Computed values

r²SCAN+rVV10 run on OsCl3 (osmium trichloride) [P6_3/mcm] finished: theoretical density = 5.50 g/cc, decomposition energy (negative if stable) = 64 meV atom⁻¹, E_coh = 3.70 eV/atom, Fermi-level density of states = 0.62 per eV per atom; vs experiment: OsCl3 (phase not stated): density 5.3 g/cm³
r²SCAN run on W2TiTa [P4/mmm] finished: theoretical density = 15.07 g/cc, ⟨d_NN⟩ = 2.772 Å
r²SCAN+U run on TiNiGeO5 [P-1] finished: theoretical density = 5.41 g/cc
r²SCAN run on Mn5Si3B [P6_3/mcm] finished: theoretical density = 5.98 g/cc, decomposition energy (negative if stable) = 30 meV atom⁻¹, E_coh = 4.39 eV/atom, Fermi-level density of states = 0.33 per eV per atom
PBEsol run on BiCd2O6As [Cmc2_1] finished: theoretical density = 7.21 g/cc, decomposition energy (negative if stable) = -21 meV atom⁻¹
r²SCAN run on MnErGe [Pnma] finished: theoretical density = 8.46 g/cc, decomposition energy (negative if stable) = -23 meV atom⁻¹, Fermi-level density of states = 0.77 per eV per atom
r²SCAN+rVV10 run on glassy (Al2O3)0.535(HfO2)0.425(La2O3)0.039 (remark: a learned potential made the glass) finished: density (d) = 5.487 g/cc, tensile modulus = 142.824 GPa, cation coordination number (mean) = 5.213, average bond length d_avg = 1.964 Å, ΔE_form = -3.390 eV/atom
vdW-DF-cx run on ReHfK2O6 [Fm-3m] finished: theoretical density = 7.02 g/cc, decomposition energy (negative if stable) = -9 meV atom⁻¹, Fermi-level density of states = 0.22 per eV per atom
r²SCAN+rVV10 run on GaZnSe2 [Pm] finished: theoretical density = 5.15 g/cc, decomposition energy (negative if stable) = 51 meV atom⁻¹, E_coh = 3.23 eV/atom
r²SCAN+rVV10 run on IrBiO3 [Pc] finished: theoretical density = 10.95 g/cc, decomposition energy (negative if stable) = 102 meV atom⁻¹, E_coh = 4.77 eV/atom, Fermi-level density of states = 0.29 per eV per atom
r²SCAN run on AlAgNiTa [F-43m] finished: theoretical density = 10.37 g/cc, ⟨d_NN⟩ = 2.691 Å, lattice parameter a = 6.214 Å, average nearest-neighbor distance at the 8-coordinate Ni site = 2.691 Å
PBEsol run on PbSn3O [Cmcm] finished: theoretical density = 8.379 g/cc, ⟨d_NN⟩ = 2.616 Å, lattice parameter a = 3.236 Å, lattice constant b = 13.44 Å, c-axis length = 10.56 Å, average nearest-neighbor distance at the 2-coordinate Sn site = 2.487 Å
r²SCAN run on NiCo4MnMg3 [Imma] finished: theoretical density = 5.68 g/cc, decomposition energy (negative if stable) = 79 meV atom⁻¹, E_coh = 3.56 eV/atom, Fermi-level density of states = 0.54 per eV per atom
r²SCAN run on Hf6V2Ge [P63/mmc] finished: theoretical density = 11.58 g/cc, decomposition energy (negative if stable) = 142 meV atom⁻¹, E_coh = 5.81 eV/atom, Fermi-level density of states = 0.79 per eV per atom
a learned potential run on glassy (Al2O3)0.514(Y2O3)0.229(Sc2O3)0.092(SiO2)0.165 finished: mass per unit volume = 3.613 g/cc, number density n = 80.158 atoms/nm³, mean coordination number (CN) of cations = 5.031
r²SCAN+rVV10 run on amorphous Si16Se73Te11 (remark: a learned potential made the glass) finished: mass per unit volume = 4.08 g/cc
r²SCAN+rVV10 run on SnBeAg2S4 [I-42m] finished: theoretical density = 4.70 g/cc, decomposition energy (negative if stable) = 51 meV atom⁻¹, E_coh = 3.76 eV/atom
r²SCAN+rVV10 run on glassy Ge23Sb11Se66 (remark: a learned potential made the glass) finished: mass per unit volume = 4.40 g/cc
r²SCAN run on W15Sc16AgN48 [P1] finished: theoretical density = 7.59 g/cc, E_coh = 6.20 eV/atom
a learned potential run on glassy As25Se75 (at.%) finished: mass per unit volume = 4.202 g/cc, number density n = 32.458 atoms/nm³, mean number of nearest neighbours per atom = 2.252
r²SCAN+rVV10 run on amorphous Sb20Se45Te35 (remark: a learned potential made the glass) finished: density (d) = 5.392 g/cc, tensile modulus = 20.397 GPa, average bond length d_avg = 2.684 Å, ΔE_form = -0.034 eV/atom
r²SCAN run on Y2CF2 [P63mc] finished: theoretical density = 5.11 g/cc, decomposition energy (negative if stable) = 26 meV atom⁻¹, E_coh = 6.20 eV/atom
r²SCAN+rVV10 run on Y4O [C2/c] finished: theoretical density = 4.28 g/cc
a learned potential run on glassy Si14As14Te72 finished: mass per unit volume = 5.046 g/cc, number density n = 28.588 atoms/nm³, mean number of nearest neighbours per atom = 2.551
r²SCAN run on MgCaCs2Sb2 [P-4m2] finished: theoretical density = 3.965 g/cc, ⟨d_NN⟩ = 3.376 Å, lattice parameter a = 5.183 Å, c-axis length = 8.942 Å, average nearest-neighbor distance at the 4-coordinate Sb site = 3.071 Å
r²SCAN run on Pb3AsClBr2 [P4/mmm] finished: theoretical density = 6.464 g/cc, ⟨d_NN⟩ = 3.046 Å, lattice parameter a = 6.093 Å, c-axis length = 6.172 Å, average nearest-neighbor distance at the 6-coordinate Pb site = 3.059 Å
PBEsol run on Zn2Cd3MgTe6 [P3m1] finished: theoretical density = 5.446 g/cc, ⟨d_NN⟩ = 2.727 Å, lattice parameter a = 4.468 Å, c-axis length = 22.19 Å, average nearest-neighbor distance at the 4-coordinate Te site = 2.750 Å
r²SCAN run on Hg2Pt3Se2 [I2_13] finished: theoretical density = 13.06 g/cc, E_coh = 3.42 eV/atom, Fermi-level density of states = 0.594 per eV per atom
PBEsol run on Al2InRe [I4/mmm] finished: theoretical density = 9.208 g/cc, ⟨d_NN⟩ = 2.822 Å, lattice parameter a = 4.018 Å, c-axis length = 7.929 Å, average nearest-neighbor distance at the 12-coordinate Re site = 2.829 Å
r²SCAN run on antifluorite lithium sulphide [Fm-3m] finished: theoretical density = 1.662 g/cc, ⟨d_NN⟩ = 2.461 Å, lattice parameter a = 5.684 Å, average nearest-neighbor distance at the 4-coordinate Li site = 2.461 Å; vs experiment: density 1.64 g/cm³ (cubic, 298 K), a = 5.716 Å
r²SCAN+rVV10 run on glassy (SiO2)0.765(Na2O)0.154(Al2O3)0.08 (remark: a learned potential made the glass) finished: density (d) = 2.395 g/cc, tensile modulus = 60.333 GPa, cation coordination number (mean) = 4.266, average bond length d_avg = 1.876 Å, ΔE_form = -2.894 eV/atom
r²SCAN run on Pt2NiBa2 [P-3m1] finished: theoretical density = 7.51 g/cc, decomposition energy (negative if stable) = 219 meV atom⁻¹, E_coh = 4.51 eV/atom, Fermi-level density of states = 0.63 per eV per atom